DFT results

[r2SCAN] V9Ir [C2/m]: imaginary part of the interband dielectric function at 0.5 eV = 103, imaginary part of the interband dielectric function at 0.75 eV = 40, imaginary part of the interband dielectric function at 1 eV = 34, imaginary part of the interband dielectric function at 1.25 eV = 33, imaginary part of the interband dielectric function at 1.5 eV = 33, imaginary part of the interband dielectric function at 2 eV = 27
[r2SCAN] Ga2RuO5 [Pc]: net magnetic moment μ = 0.00 μ_B/atom
[r2SCAN+rVV10] BaCaSe3Zn [Cmcm, orthorhombic]: E above hull = 16 meV per atom, E_coh per atom = 4.22 eV atom⁻¹, calculated density = 4.92 g/cm^3
[PBEsol] B2NiY [Amm2, orthorhombic], at 4 GPa: mean density of states in a window of roughly ±0.2 eV centred on EF = 0.677 states/eV per atom, ⟨vF⟩ = 2.595 10⁵ m/s
[r2SCAN] BiO6TaZr [P-31c, trigonal], at 300 K: κL = 1.5 W m-1 K-1, isotopically pure lattice thermal conductivity = 1.5 W m-1 K-1, phonon thermal conductivity for a grain size of 100 nm = 1.5 W m-1 K-1, lattice heat diffusivity = 0.64 mm²/s, constant-volume volumetric heat capacity ρc_v = 2.37 MJ/(m³ K), heat-capacity-weighted anharmonic linewidth-to-frequency ratio in percent = 6.3
[r2SCAN] TaPtB [Cmcm]: mean net atomic charge of Ta from Bader analysis = 1.65 e, mean net atomic charge of Pt from Bader analysis = -0.84 e, mean net atomic charge of B from Bader analysis = -0.81 e
[r2SCAN] La2RbSe3 [P6_3/mmc, hexagonal]: E_form = -2.13 eV atom⁻¹
[revTPSS] B3 beryllium sulfide: theoretical electronic band gap = 3.18 eV; vs experimental value: band gap 5.5 eV
[LDA] HfSeTe [C2/m, monoclinic], 2D sheet, 3 layers: work function φ = 5.14 eV
[r2SCAN] CaNiSn [P4/nmm, tetragonal], +2% uniaxial strain along [001]: a = 4.431 Å, c = 6.940 Å, calculated density = 5.302 g/cm^3, average nearest-neighbor distance ⟨dNN⟩ = 2.749 Å, smallest first-neighbour distance of calcium = 3.087 Å, largest Ca–ligand distance in the first coordination shell = 3.472 Å
[HSE06] CaHfSiO5 [C2/c], B substituting for Si, 1 in 4: theoretical width of the largest electronic gap close to EF = 4.622 eV, theoretical energy of the lowest unoccupied state relative to the highest occupied state = 2.091 eV, net spin magnetic moment per cell = 1 μ_B, maximum site-projected spin moment = 0.809 μ_B
[WC] TaNbCo2Si2 [P-4m2], -0.75% biaxial strain in the (001) plane: theoretical minimum direct energy gap = 1.249 eV
[HSE06 + spin-orbit coupling] Bi6O12W [R-3, rhombohedral], p-type transport: S at carrier concentration 1e+18 cm⁻³ and T = 600 K = 656 uV/K, S at carrier concentration 1e+19 cm⁻³ and T = 600 K = 458 uV/K, S at carrier concentration 1e+20 cm⁻³ and T = 600 K = 268 uV/K, S at carrier concentration 1e+21 cm⁻³ and T = 600 K = 110 uV/K
[G0W0+BSE] bcc sulfur hexafluoride [Im-3m, cubic]: binding energy of the lowest Q = 0 exciton = 4.785 eV, EX (lowest bright state) = 10.32 eV, BSE refractive index at 589 nm = 1.319
[r2SCAN + spin-orbit coupling] θ-Al2O3 [C2/m], holes: maximum S²σ/τ at room temperature = 9.3 ×10¹⁰ W/(m K² s), maximum S²σ/τ at 600 K = 24 ×10¹⁰ W/(m K² s), maximum S²σ/τ at 900 K = 33 ×10¹⁰ W/(m K² s)
[r2SCAN+rVV10] Bi3In3Sr2 [Pmmm, orthorhombic]: imaginary part of the interband dielectric function at 3 eV = 7.4, imaginary part of the interband dielectric function at 5 eV = 4.5
[r2SCAN] AlCo2Pt2Ti2Zn [P-4m2, tetragonal]: average imaginary part of the interband relative permittivity (800–2500 nm) = 16
[r2SCAN] Br2Cu3O4Sr2 [I4/mmm, tetragonal] (remark: may be too low, without LO-TO splitting): maximum phonon wavenumber = 601 cm⁻¹
[r2SCAN] NiPt3 [P-6m2, hexagonal]: cohesive energy Ec including the spin-orbit interaction = 5.00 eV atom⁻¹
[r2SCAN] CaGeO3 (calcium metagermanate) [C2/c, monoclinic]: V/N = 13.4 Å³ per atom; vs experimental value: CaGeO3 (Pnma): volume 10.32 Å³/atom (diffraction)
[r2SCAN] YMg4Ru [Cmmm]: EFG Vzz (Ru) = 3.12 ×10²¹ V/m², EFG asymmetry parameter η at the Ru site = 0.92, magnitude of the Ru quadrupole coupling constant = 34.7 MHz, highest zero-field quadrupole resonance frequency of the Ru nuclei = 9.30 MHz
[r2SCAN] B2 CdSc: calculated density = 5.98 g/cm^3, formation energy ΔEcp relative to the most competing phases = -66 meV per atom, E_coh per atom = 2.87 eV atom⁻¹, DOS at EF = 0.81 per eV per atom
[r2SCAN+rVV10] La2Na3ScTe6 [C2/m, monoclinic]: E above hull = 18 meV per atom, E_coh per atom = 4.14 eV atom⁻¹, calculated density = 4.96 g/cm^3, formation energy E_f calculated with spin–orbit coupling (SOC) = -1.542 eV atom⁻¹
[Boltzmann equation in r2SCAN+rVV10] BeSe2Zn [I-42d, tetragonal]: ratio of coherence conductivity κc to total lattice thermal conductivity κL at room temperature (BTE with the r2SCAN functional) = 0.92 %, κL,max/κL,min at room temperature (r2SCAN, BTE) = 1.03, minimum principal component of κph(300 K) from the BTE at the r²SCAN level = 18.14 W m-1 K-1, mean phonon Γ/ω at room temperature (r2SCAN BTE) = 0.51 %, BTE-calculated mean phonon thermal conductivity κph at room temperature using the r²SCAN functional = 18.52 W m-1 K-1